Measurements on Dy2O3 (Ia-3) find a volume of 15.01 Å³/atom (diffraction). Within DFT-r2SCAN, dysprosium oxide (Dy2O3) (space group R-3c, #167) is found to have a volume of 14.5 Å3/atom.

Within DFT-r2SCAN, tin-119 Mössbauer spectra of ordered Cu2Sn0.5Ge0.5 (space group Cmcm, #63) is found to have a δ(Sn) relative to CaSnO3 or SnO2 of 2.01 mm/s, a quadrupolar splitting for Sn of 1.23 mm/s, a Sn-site Vzz of -14.8 ×10²¹ V/m² and a tin electric field gradient (EFG) asymmetry parameter of 0.12.

In the lab, Bi2Te3 (R-3m) shows a volume of 33.87 Å³/atom (diffraction). Within r2SCAN+D3(BJ), rhombohedral Bi2Te3 (space group R-3m) is found to have a volume of 35.0 Å3/atom.

CsAlBiH (space group P3m1, #156) was studied in DFT-HSE06, where its volume equals 30.4 Å3/atom.

ZnAg3Zr4Bi4 (space group I4mm, #107) was studied in BEEF-vdW, where its formation energy from the elements equals -0.16 eV per atom.

Within r2SCAN+U, MgVF4 (space group Cmmm) (at 300 K) is found to have a lattice contribution to the thermal conductivity along a within one grain of size 100 nm of 11 W/(m K), a b-axis κph within one 100 nm crystallite of 10 W/(m K) and a lattice thermal conductivity along the c axis within a single 100 nm grain of 17 W/(m K).

ordered Cs0.5K0.5Cl (space group R-3m, #166) (at the lattice parameters of CsAgCl2) was studied in SCAN0, where its calculated E_gap equals 5.20 eV.

Within DFT-r2SCAN, Sc2CuGa2 (space group C2/m) is found to have a stiffness matrix element C46 of 4.5 GPa.